DFT results

r2SCAN+U+rVV10 run on CrBr3 in R-3 (remark: without LO-TO splitting) finished: highest zone-center phonon frequency = 306 cm⁻¹ [measured: highest zone-centre phonon 278 cm⁻¹ (rhombohedral BiI3 type, single crystal, Raman spectroscopy)]
r²SCAN run on NaMg(SO4)F·2H2O in No. 11 finished: static dielectric constant = 5.9
HSE06+D3(BJ) run on C8H10N2 in No. 14, P = 6 GPa finished: theoretical band gap = 6.99 eV
r²SCAN run on Cu3VS4 in I-42m finished: volume = 17.7 Å³ per atom [measured: Cu3VS4 (P-43m): volume 19.59 Å³/atom (diffraction)]
GGA-PBEsol run on sodium cadmium iodide Na2CdI4 in No. 65 finished: lowest optical phonon at the zone centre (negative if imaginary) = 35.51 cm⁻¹, mean electronic relative permittivity = 3.918, long-wavelength refractive index (mean over directions) = 1.979
r²SCAN run on barium indium oxide Ba11In6O3 in No. 140 finished: shear modulus = 19.4 GPa, Young's modulus = 48.7 GPa, Poisson ratio = 0.25, density = 5.56 g/cm³, hydrostatic bulk modulus = 32.9 GPa, universal anisotropy index = 0.02
r²SCAN run on Y3Mg3RhAl2 in P-62m finished: interband ε2 (0.5 eV) = 60, interband ε2 (0.75 eV) = 37, interband ε2 (1 eV) = 35, interband ε2 (1.25 eV) = 26, interband ε2 (1.5 eV) = 20, interband ε2 (2 eV) = 21
r2SCAN+rVV10 run on tetragonal PbTiO3(210) with a tetragonal Ba2CaWO6(110) overlayer finished: shortest distance across = 1.85 Å, interface dipole = -2.04 eV
r²SCAN run on intermetallic SrPdAl6 in No. 123 finished: field gradient Vzz (Sr) = 3.46 ×10²¹ V/m², field gradient's asymmetry (Sr) = 0.00, quadrupole coupling size (Sr) = 25.5 MHz, highest NQR line (Sr) = 4.25 MHz, field gradient Vzz (Pd) = 2.54 ×10²¹ V/m², field gradient's asymmetry (Pd) = 0.00
PET-OMAD-S (machine-learned potential) run on NaLiK2S2 in C2 finished: formation energy = -0.99 eV per atom
N12 run on intermetallic ScAg2Zn(110) slab in No. 99, 11.7 Å thin film finished: work function = 3.64 eV
rev-vdW-DF2 run on Li4CuPBrCl in No. 44 finished: volume = 21.0 Å³ per atom
SG4 run on TaPt2 in Cmcm finished: theoretical band gap = 0.00 eV
r2SCAN+rVV10 run on AgAlTeS in No. 9 finished: rms displacement at 298 K (Te, a) = 0.115 Å, rms displacement at 298 K (Te, b) = 0.115 Å, rms displacement at 298 K (Te, c) = 0.132 Å, rms displacement at 298 K (S, a) = 0.118 Å, rms displacement at 298 K (S, b) = 0.117 Å, rms displacement at 298 K (S, c) = 0.106 Å
WC run on magnesium scandium nitride MgSc3N in No. 1, Va(Sc)^0 (site 1 of 6), 30-atom supercell, referenced to the pure elements (remark: doubtful: it includes the strain energy of another functional's geometry) finished: formation energy = 3.33 eV
HSE run on chalcopyrite CuGaS2, F(S) finished: transition level above valence band (+1/-1) = 1.41 eV, transition level below conduction band (+1/-1) = 0.74 eV
r2SCAN+rVV10 run on Na2AgAsS4 in I-4 finished: mean electron effective mass = 1.10 electron masses
HSE run on hafnium zirconium aluminum arsenide HfZr5AlAs2 in No. 38 finished: formation energy = -0.83 eV per atom
r²SCAN run on K2SiN2 in No. 72 finished: shear modulus = 21 GPa, Young's modulus = 55 GPa
HSE06 with spin–orbit coupling run on magnesium mercury telluride MgHg3Te4 in No. 121 finished: undoped Seebeck coefficient (300 K) = -694 μV/K, undoped Seebeck coefficient (600 K) = -335 μV/K, undoped Seebeck coefficient (900 K) = -218 μV/K
PET-MAD-S 1.6+D3(BJ) (machine-learned potential) run on AgAlSiO4 in No. 82 finished: shear modulus (Hill average) = 32.80 GPa, Young's modulus (Hill average) = 86.67 GPa, elastic constant C11 = 131.3 GPa, elastic constant C12 = 59.65 GPa, elastic constant C13 = 63.79 GPa, elastic constant C33 = 96.70 GPa
r2SCAN+D4 run on C12H10CuN12 in No. 2, (001) biaxial strain, ε = +0.75% finished: net magnetic moment = 0.03 μB per atom
r2SCAN+rVV10 with dielectric-dependent hybrid r2SCAN band edges run on P-4m2 InGaAs2(112) [zincblende (110)] on I-42d CuAlTe2(110), fit 2 (remark: not checked against measurements) finished: valence offset (film less substrate) = 0.06 eV, conduction offset (film less substrate) = -1.58 eV
r²SCAN run on intermetallic Ca3Pd4Ga4 in No. 217 finished: unscreened plasma energy of free electrons = 3.15 eV, lowest plasmon = 11.37 eV, plasmonic quality −ε1/ε2 at 633 nm = 1.3, sunlight absorbed by an opaque piece = 36 %, daylight through a 10 nm film = 47 %, mean interband ε2 from 800 to 2500 nm = 50